DFT results

r²SCAN predicts that TeO$_2$ (tellurium dioxide) (Fdd2) has a high-frequency dielectric constant ε$_∞$ (r2SCAN) of 4.22. Measurements on TeO2 (alpha, tetragonal paratellurite, P41212) find an electronic permittivity of 5.38 (single crystal, along c, 300 K, FT-IR reflectance). r2SCAN, from the Fermi surface gives CsPb7 (R-3m) an average plasma frequency of 3.25 eV. PBE0 predicts that the (11-20) facet of scandium cadmium indium oxide ScCdInO$_4$ (R3m) (8.5 Å film) has a theoretical E$_g$ (direct) of 3.886 eV. r2SCAN+rVV10 with independent particles and HSE06's gap gives orthorhombic Cu$_2$BaS$_2$ an ε$_∞$ (IPA) of 7.37, a difference in optical absorption threshold between polarizations of 0.27 eV, a theoretical maximum solar cell efficiency for a film 500 nm thick of 18.1 % and an optical absorption coefficient α at 589 nm of 0.28 per μm.